| Compound | Symmetry | Functional | Remark | Bulk modulus B [GPa] | lab value |
|---|---|---|---|---|---|
| Y3Ir3Zn | Cmcm | r²SCAN | - | 124 | - |
| Sr2Cu2MgO2Se2 | I4/mmm | PBEsol | - | 81 | - |
| VRh2Ga | I4/mmm | MACE-MPA-0 (machine-learned potential) | - | 198 | - |
| V₂CoNi₂O₈ | Cmce, no. 64 | r2SCAN+U | - | 138 | - |
| C₁₈H₁₂CrF₆ | P1̄, no. 2 | r2SCAN+rVV10 | - | 12 | - |
| In₅Sr | P6/mmm, no. 191 | r²SCAN | - | 37 | - |
| Pd₅Mo | P6̄2m, no. 189 | PET-OMAD-S (machine-learned potential) | - | 224 | - |
| MgCaRb₂F₆ | P4/mbm, no. 127 | r²SCAN | - | 60 | - |
| MnMgGeO₄ | P4₁22, no. 91 | r2SCAN+U | - | 166 | - |
| Pt₃RhCa₂Ge₄ | P4̄m2, no. 115 | r²SCAN | - | 126 | - |
| SrMg12 | I4/mmm | r²SCAN | - | 36 | - |
| SrMgAgAu2 | I-4m2 | r²SCAN | - | 65 | - |
| Au₄Ti | I4/mmm, no. 139 | r²SCAN | doubtful: it relaxed to a cell whose proportions differ from the given one's by over 8% | 130 | - |
| carbon dioxide-I | - | rVV10 | - | 11 | bulk modulus 8 GPa (from measured speeds of sound) |
| SnGeSi4 | I-4m2 | PBEsol | - | 77 | - |
| Al₃Pt₄La | R3̄m, no. 166 | PET-OMat-S (machine-learned potential) | - | 129 | - |